crystal  symmetry  case  experiment  method  mean atomic volume [Å3/atom]
Ba(BrO3)2 (barium bromate)  Fdd2  -  Ba(BrO3)2 (C2/c): volume = 17.99 Å³/atom (diffraction)  r2SCAN  18.1
AlN (aluminum nitride)  F-43m  -  AlN (P63mc): volume = 10.43 Å³/atom (diffraction)  HSE06+D3  10.2
MgHg2ZnS4  R3m  -  -  PBEsol  23.1
CaO (calcium oxide)  P63/mmc  -  CaO (Fm-3m): volume = 13.91 Å³/atom (diffraction)  LDA  13.1
double perovskite Sr2CaWO6  P21/c  -  volume = 13.84 Å³/atom (293 K, diffraction)  LDA  13.2
InGaB2P4  C2  C2 ordered phase  -  r2SCAN  16.7
ZnBe2Te3  Imm2  -  -  r²SCAN+rVV10  24.2
Rb3NbSe4  I-43m  -  -  r²SCAN+rVV10  34.9
Ac2HgO2S2  P-3m1  -  -  r²SCAN+rVV10  25.6
kappa-gallium oxide  Pna21  spin-restricted  Ga2O3 (C2/m): volume = 10.44 Å³/atom (273 K, diffraction)  r2SCAN  10.2
CuAg5As2S8  C2  at 1.5 GPa  -  PBEsol  20.7
MoRh2  I4/mmm  -  -  MACE-MPA-0 (machine-learned potential)  14.7
BaYPd2Al4  Amm2  -  -  r2SCAN  21.8
ZrTa3AlSn  Amm2  (2+2) SL  -  r2SCAN  19.1
SrCaIr2Fe2Ge4  C222  -  -  PET-OMat-S (machine-learned potential)  18.1
HfTiO4 (hafnium titanate)  P21/c  -  -  r2SCAN  11.4
BaSrW2O8  I-4  -  -  r²SCAN-L  15.8
hexagonal Laves phase WBe2  -  -  -  PBEsol  10.3
K3O4Br  I4/mmm  -  -  SevenNet-0 (machine-learned potential)  23.5
Ga2TeS  P4/mmm  at 4 gigapascals  -  PET-OMAD-S (machine-learned potential)  20.1
Cd5ZnO6  C2/m  -  -  r2SCAN  12.5
Cs2AuRhCl6  Fm-3m  -  -  rSCAN  26.0
Cu3AgP8  P21/c  -  -  PBEsol  16.2
In3Al2P2As3  Imm2  -  -  MACE-MPA-0 (machine-learned potential)  25.8
Pb2SeS  R-3m  -  -  r²SCAN+rVV10  27.6
Nb3GaN  Cmcm  under biaxial strain of +1.6% in the (001) plane  -  PBEsol  14.5
K2Ca2PoO6  C2/m  -  -  r2SCAN  17.1
ScW2Mo  P4/nmm  -  -  PBEsol  17.2
GdFe5Si3  P4/mmm  -  -  r²SCAN+rVV10  13.6
Al2TeS2  Cc  -  -  r2SCAN  24.7
Ni2Mn3V(PO4)6  P1  -  -  r²SCAN+U  11.7
TaRhSn  F-43m  -  -  r2SCAN  19.4